Task: estimate the DFT (LDA) result for A15 Nb3Pt (Pm-3n).
Answer: V/N 17 A^3/atom
Measurements on it find a volume of 16.96 Å³/atom (diffraction).

Task: estimate the CHGNet 0.3.0 (machine-learned potential) result for Ba2SrLa3Ca6 (I4mm).
Answer: V/N 45 A^3/atom